DFT results

formula & space group & case & measured & method & volume [Å³/atom] \\
\hline
Cd2SbAsS4Br2 & Cm & - & - & LDA & 22.5 \\
Ni2SiO4 spinel & - & -1.6% isotropic strain within the (110) plane & unstrained Ni2SiO4 (Fd-3m): volume = 9.30 Å³/atom (293 K, diffraction) & rigid-ion Morse (force field) & 9.3 \\
Al3BSb4 & Pmm2 & - & - & HSE06 & 26.2 \\
Sr2CaTe3 & Immm & - & - & r²SCAN+rVV10 & 35.4 \\
Fe2NiPt8 & C2/m & - & - & r2SCAN & 14.5 \\
CaRu4As12 & Im-3 & - & - & r2SCAN & 18.3 \\
PbHfO3 & C2/m & - & PbHfO3 (Pbam): volume = 14.10 Å³/atom (100 K, diffraction) & r²SCAN+rVV10 & 15.0 \\
Sr2Pt5Si4 & Fmmm & - & - & r2SCAN & 19.0 \\
TaV2Ge2 & P4/mbm & +1% strain applied along the [100] axis & - & PBEsol & 14.5 \\
Ba2LuHO3 & P4/nmm & - & - & r²SCAN+rVV10 & 18.1 \\
CsRbGeBr4 & I4mm & - & - & r²SCAN+rVV10 & 36.8 \\
MnSnBr4 & C2/m & - & - & r²SCAN+U+rVV10 & 30.5 \\
Hg3PCl3 & P-3m1 & - & - & r²SCAN+rVV10 & 26.2 \\
Sr4CoTaO8 & Cmmm & - & - & r²SCAN+U & 13.4 \\
CeAl2CmO6 & Imm2 & - & - & r²SCAN+U & 10.7 \\
Nb2CrMn & Fm-3m & +1% uniaxial strain along [001] & - & r2SCAN & 14.5 \\
Mg3Zn11 & Immm & - & - & r2SCAN & 15.9 \\
Co4N & Pm-3m & - & - & WC & 10.0 \\
HfRhPdAu & Pmmm & - & - & r2SCAN & 16.1 \\
ZrCuGaSn & P-1 & - & - & r2SCAN & 17.8 \\
AlWO2Cl4 & C2/m & - & - & r²SCAN+U+rVV10 & 18.7 \\
Cr2O3 & R-3c & - & volume = 9.65 Å³/atom (diffraction) & r²SCAN+D4 & 9.5 \\
Al7As4Sb3 & R3 & +1.6% strain applied along the [0001] axis & - & MACE-MPA-0 (machine-learned potential) & 26.0 \\
SrAu2SnS4 & I222 & - & - & PBEsol & 24.5 \\
TaW4Mo & P21/m & - & - & PBEsol & 15.9 \\
NiWS4 & P2/c & - & - & HSE06 & 16.1 \\
C20H18CdN2O10 & P-1 & - & - & r²SCAN+rVV10 & 9.7 \\
CH3NH3SnI3 & Pm & - & - & r²SCAN+rVV10 & 20.1 \\
NaGaSeS & I212121 & - & - & r²SCAN+rVV10 & 23.9 \\
Co3Ni & P-6m2 & at a pressure of 4 GPa & - & EAM (force field) & 10.8 \\
SnVF2 & C2/m & - & - & r²SCAN+U+rVV10 & 18.8 \\
ZnY2ScN & P4/mmm & - & - & PET-OMAD-S (machine-learned potential) & 19.4 \\